First-principles data

Within HSE, monoclinic TaTlOCl4 (#5) is found to have a calculated band gap of 3.0 eV. the tetragonal AlKTe2(101) surface (#122) was studied in r²SCAN+rVV10 (remark: from the mean of two faces 1.4 eV apart; about 0.4 eV more on a face of like energy), where its surface ionization energy (IE) calculated with a semilocal XC functional equals 5.00 eV and its depth of the conduction band minimum below the vacuum level in semilocal DFT equals 2.25 eV. Within r²SCAN, tetragonal ZnIr3Ca2Si4 (#115) is found to have a N(EF) with SOC of 0.45 per eV per atom and an E_coh with spin-orbit coupling of 5.10 eV atom⁻¹. trigonal VTi2S2Se4 (#156) was studied in DFT-LDA, where its net spin moment equals 0.0 μB/atom. Within r²SCAN+rVV10, MnN4H8Cl2 (C2/m) is found to have an electric field gradient (EFG) Vzz at manganese nuclei of 4.53 ×10²¹ V/m², an asymmetry parameter of the electric field gradient at Mn of 0.16, a magnitude of CQ(Mn) of 36.1 MHz, a highest Mn NQR frequency of 10.8 MHz, an electric field gradient (EFG) Vzz at nitrogen nuclei of -9.50 ×10²¹ V/m² and an asymmetry parameter of the electric field gradient at N of 0.90. Measurements on B6O (R-3m) find a bulk modulus of 230 GPa (polycrystal). Within GGA-PBE, α-B6O is found to have a bulk modulus B of 227 GPa. orthorhombic SnAgLa4O (#63) was studied in r²SCAN, where its calculated band gap equals 0.0 eV. Mg2ZnBi2 (Ibam) (at 300 K) was studied in r²SCAN+rVV10 (remark: metallic, and in good metals electrons carry most of the heat; the lattice part leaves out scattering by electrons, so may be too high), where its intragrain lattice thermal conductivity along a for a grain size of 100 nm equals 0.89 W/m-K, its lattice contribution to the thermal conductivity along b within one grain of size 100 nm equals 0.52 W/m-K and its lattice thermal conductivity along the c axis within a single 100 nm grain equals 0.94 W/m-K. Within r²SCAN, substitutional vanadium on the zirconium site in melt-quenched amorphous zirconium-oxygen (33.3 at.% Zr and 66.7 at.% O) (averaged across sites, EF - E_VBM = 0 eV, reservoirs: bcc V metal and ω-Zr metal) (remark: the same calculation in HSE06 failed its lab check; a learned potential made the glass) is found to have an E_form for charge state +1 of 2.11 eV, an E_form for charge state 0 of 3.66 eV, an E_form for charge state -1 of 5.93 eV and an E_form for charge state -2 of 9.46 eV. Within r²SCAN+SOC, Ca4SbPO (I4mm) is found to have a σ/τ (undoped, 900 K) of 0.00081 ×10¹⁸ per Ω m s. Within r²SCAN, monoclinic Nb2Te2S (#11) is found to have a calculated band gap including spin-orbit coupling of 0.00 eV. Within r²SCAN+rVV10, C22H22N4NiO4 (P-1) is found to have a magnetization of 0.045 T.